Calculated properties

TiPdSi [Pnma], free holes / r²SCAN+SOC (remark: The undoped crystal's own electrons and holes change the coefficient by 10 μV/K or more up to 10²¹ per cm³ at 300 K, up to 10²¹ at 600 K and up to 10²¹ at 900 K, and the second set's often at heavier doping and lower temperature too. Those values hang on the overlap, and on giving electrons and holes the same relaxation time. HSE06 gives these bands no gap) / maximum power factor divided by relaxation time at room temperature 13 ×10¹⁰ W/(m K² s) / maximum power factor divided by relaxation time at 600 K 17 ×10¹⁰ W/(m K² s) / maximum power factor divided by relaxation time at 900 K 10 ×10¹⁰ W/(m K² s)
amorphous SiO2-Al2O3-P2O5 (18.5 mol% Al2O3 and 13.9 mol% P2O5, balance SiO2) / r²SCAN+rVV10 (remark: a learned potential made the glass) / dens. 2.336 g cm⁻³ / tensile modulus 61.636 GPa / average cation coordination 4.015 / mean bond distance 1.639 Å / formation energy -2.871 eV atom⁻¹
GaBrCl [C2/m] / r²SCAN+rVV10 / bulk modulus B0 15 GPa
RbAu(IO3)4 [C2] / HSE / calculated bandgap energy 3.73 eV [measured: band gap = 2.5 eV]
LaAg3Ga [I4mm] / r²SCAN / atomic volume 21.7 Å^3/atom
CuPt-ordered GaAlAs2 [R3m], gallium vacancy, in the growth that favours it most / r²SCAN with HSE06 band edges (remark: further charges may be stable) / formation energy (EF = Eg/2) 2.80 eV
Au2CdI4 [I-42m] / B3LYP+SOC (remark: without LO-TO splitting) / highest optical phonon frequency at Γ 128 cm⁻¹
ZnGaAlTe4 [I-4] / r²SCAN+SOC / thermoelectric power of the undoped crystal parallel to the a axis at 900 K -84 uV/K / undoped c-axis Seebeck coefficient at 900 K 33 uV/K
Ta3B4/Ge(110) interface / r²SCAN with HSE06 band edges (remark: this method failed its lab check) / Schottky barrier Φn 0.47 eV / Schottky barrier Φp 0.18 eV
PdVO4 [I4_1md] / r²SCAN / plasma frequency 0.26 eV / RMS Fermi velocity 1.23 ×10⁵ m/s / interconnect figure of merit ρλ 970 ×10⁻¹⁶ Ω m² / plasma frequency along the direction where it is lowest 0.25 eV / largest principal plasma frequency 0.28 eV / electrical resistivity times electron mean free path (ρ·λ) for transport along the best axis 812 ×10⁻¹⁶ Ω m²
K3SrF5 [Cm] / r²SCAN / crystallographic density Dx 2.74 g cm⁻³ / formation energy with respect to competing phases 89 meV/atom / cohesive energy Ec 4.25 eV atom⁻¹
A-type dicerium trioxide / LDA / spin magnetic moment of Ce 0.77 Bohr magnetons